{"formula": "Ga5CuCa", "sg": "P4/mmm", "xc": "DFT (r2SCAN)", "atomic volume [Å³/atom]": 18.0}
{"formula": "Al2ZnPtBa", "sg": "I4mm", "xc": "DFT (r2SCAN)", "atomic volume [Å³/atom]": 21.8}
{"formula": "Ga3AlAs4", "sg": "Amm2", "xc": "GFN1-xTB (tight binding)", "atomic volume [Å³/atom]": 23.4}
{"formula": "AlCo2Si2", "sg": "P-3m1", "case": "+0.75% biaxial strain in the (10-10) plane", "xc": "DFT (r2SCAN)", "atomic volume [Å³/atom]": 12.2}
{"formula": "aluminum monoxycarbide (Al2CO)", "sg": "P-4m2", "xc": "mBEEF", "atomic volume [Å³/atom]": 11.0}
{"formula": "CTGS (Ca3Ga3TaSi2O14)", "sg": "P321", "xc": "RPBE", "atomic volume [Å³/atom]": 13.2, "expt.": "volume = 12.35 Å³/atom (diffraction)"}
{"formula": "ordered CsHgBrI1.5Cl0.5", "sg": "Pm", "xc": "hybrid DFT (HSE06)", "remark": "doubtful: it relaxed to a cell whose proportions differ from the given one's by over 8%", "atomic volume [Å³/atom]": 48.8}
{"formula": "Zn2RhTa", "sg": "P4mm", "xc": "DFT (LDA)", "atomic volume [Å³/atom]": 14.2}